{"formula": "RbNdTe2", "sg": "#166", "xc": "r2SCAN with spin–orbit coupling", "relaxation-time-normalized electrical conductivity of the undoped crystal at 900 K [×10¹⁸ per Ω m s]": 0.0030}
{"formula": "Co(BF4)F", "sg": "C2/c", "xc": "r2SCAN+U", "d(log moment)/d(log volume)": 0.01, "bulk modulus [GPa]": 23.7}
{"formula": "TmAu2", "sg": "#139", "experiment": "a = 3.644, c = 8.896 Å (diffraction)", "xc": "r2SCAN+D3", "lattice parameter a [Å]": 3.644, "c-axis length [Å]": 8.875}
{"formula": "Li3InV2O8", "sg": "#146", "case": "start: r²SCAN", "xc": "G₀W₀@r2SCAN", "minimum direct G0W0 band gap (r2SCAN starting point) [eV]": 5.89, "Eg,dir − Eg (G0W0 on r2SCAN) [eV]": 0.05}
{"formula": "ordered Zr0.5Ti0.5S2", "sg": "#74", "xc": "PBEsol", "V/N [Å^3/atom]": 20.6}
{"formula": "Ba2YFeO5", "sg": "#14", "xc": "r2SCAN+U", "EFG tensor eigenvalue Vzz for Y [×10²¹ V/m²]": 8.85, "Y-site field-gradient asymmetry parameter": 0.34, "EFG tensor eigenvalue Vzz for Fe [×10²¹ V/m²]": -3.61, "Fe-site field-gradient asymmetry parameter": 0.84}
{"formula": "CsCdZn3As3", "sg": "#25", "case": "point defect V_As⁰ (next to 2 Cd and 2 Zn), 32-atom cell, from the pure elements", "xc": "LDA", "remark": "doubtful: it includes the strain energy of another functional's geometry", "formation energy E_f [eV]": 1.63}
{"formula": "Sr2Ge3", "sg": "#63", "xc": "r²SCAN", "remark": "elastically unstable", "C44 [GPa]": -6.4, "C55 [GPa]": 38.5, "C66 [GPa]": 19.0}
{"formula": "Nb2CrCo3", "sg": "#166", "xc": "r²SCAN", "remark": "metallic, and in good metals electrons carry most of the heat", "K/μ": 2.25, "speed of longitudinal sound waves [km s⁻¹]": 5.74, "transverse sound velocity [km s⁻¹]": 3.03, "mean sound velocity vm [km s⁻¹]": 3.39, "characteristic Debye temperature Θ [K]": 428, "minimum lattice contribution to the thermal conductivity [W/m·K]": 1.2}
{"formula": "Ba2LuCu3O7", "sg": "#47", "xc": "r²SCAN", "C11 [GPa]": 245, "C12 [GPa]": 132, "C13 [GPa]": 68.5, "C22 [GPa]": 276, "C23 [GPa]": 65.5, "C33 [GPa]": 158}
{"formula": "chalcopyrite CdSnP2", "case": "migration of the Cd vacancy, ion charge: 2, path: the easiest", "xc": "r2SCAN+rVV10 on a learned potential's paths", "migration energy barrier [eV]": 1.08}
{"formula": "Al4P3As", "sg": "R3m", "xc": "r²SCAN", "orientationally averaged effective hole mass (harmonic average) [m0]": 0.364}
{"formula": "BiVO4", "sg": "#52", "xc": "vdW-DF-cx", "calculated largest Eg near the Fermi energy [eV]": 2.364, "calculated occupied-unoccupied gap [eV]": 2.364}
{"formula": "R-3 Ba2BiSbO6(11-20)/I-42d CuInSe2(110) heterojunction", "xc": "r2SCAN+rVV10 with HSE06 band edges", "valence band discontinuity ΔEv (positive if higher in Ba2BiSbO6) [eV]": -1.10, "conduction band discontinuity ΔEc (positive if higher in Ba2BiSbO6) [eV]": 0.864}
{"formula": "Ge4SPoTe2", "sg": "#42", "xc": "PET-MAD-S 1.6 (machine-learned potential)", "V/N [Å^3/atom]": 27.3}
{"formula": "Ag10AlCd", "sg": "#12", "case": "-1.5% biaxial strain in the (010) plane", "xc": "r²SCAN", "V/N [Å^3/atom]": 17.1}
{"formula": "Ba2Pt3AuSi4", "sg": "P-4m2", "xc": "r²SCAN", "bandwidth of hyperbolic dispersion [eV]": 0.00, "average interband dielectric loss factor ε″ over the 800–2500 nm band": 34}
{"formula": "Cs2NiVS4", "sg": "#15", "xc": "r2SCAN+rVV10", "EFG tensor eigenvalue Vzz for Cs [×10²¹ V/m²]": 5.80, "Cs-site field-gradient asymmetry parameter": 0.30, "modulus of the cesium nuclear quadrupole coupling e²Qq/h [MHz]": 0.481, "highest NQR transition frequency for Cs [MHz]": 0.102, "EFG tensor eigenvalue Vzz for Ni [×10²¹ V/m²]": -15.8, "Ni-site field-gradient asymmetry parameter": 0.25}
{"formula": "Np3PN6", "sg": "#36", "xc": "r²SCAN", "energy above hull (E_hull) [meV/atom]": 30, "cohesive energy of the solid [eV/atom]": 5.89, "ρ_calc [g/cc]": 10.27, "spin-orbit-corrected formation energy per atom [eV/atom]": -1.388}
{"formula": "Na2Ag2ThS4", "sg": "#12", "xc": "r2SCAN shifted to the HSE06 gap", "static index of refraction (electronic only)": 2.33, "electronic dielectric constant": 5.45, "refractive index at a wavelength of 589 nm": 2.48, "long-wavelength refractive-index anisotropy": 0.152, "birefringence (λ = 589 nm)": 0.198, "absorption threshold for vertical transitions at α = 1 μm⁻¹ [eV]": 2.86}
{"formula": "ordered Sn0.25Ge0.25Si0.5O2", "sg": "#35", "xc": "r²SCAN", "lowest optical phonon frequency at Γ (imaginary shown as negative) [cm⁻¹]": 177.6, "mean κ_lat (T = 300 K) [W/m·K]": 19.57, "average κL at room temperature (isotopically pure) [W/m·K]": 20.18}
{"formula": "C8H22N2O20", "sg": "#2", "case": "at 3 GPa", "experiment": "C8H22N2O20 (P-1) at ambient pressure: optical gap = 4.01 eV", "xc": "optB86b-vdW", "calculated smallest direct gap [eV]": 3.099}
{"formula": "AgMgGaSe3", "sg": "#8", "case": "holes", "xc": "HSE06 with spin–orbit coupling", "thermoelectric power (TEP) at room temperature with doping of 1e+18 per cubic centimetre [μV K⁻¹]": 576, "thermoelectric power (TEP) at room temperature with doping of 1e+19 per cubic centimetre [μV K⁻¹]": 378, "thermoelectric power (TEP) at room temperature with doping of 1e+20 per cubic centimetre [μV K⁻¹]": 186, "thermoelectric power (TEP) at room temperature with doping of 1e+21 per cubic centimetre [μV K⁻¹]": 40}
{"formula": "Bi2MgO4", "sg": "#12", "case": "point defect Pb_Bi", "xc": "r2SCAN with HSE06 band edges", "number of unpaired electrons in the +1 charge state": 0.00, "number of unpaired electrons in the 0 charge state": 1, "number of unpaired electrons in the -1 charge state": 0.00}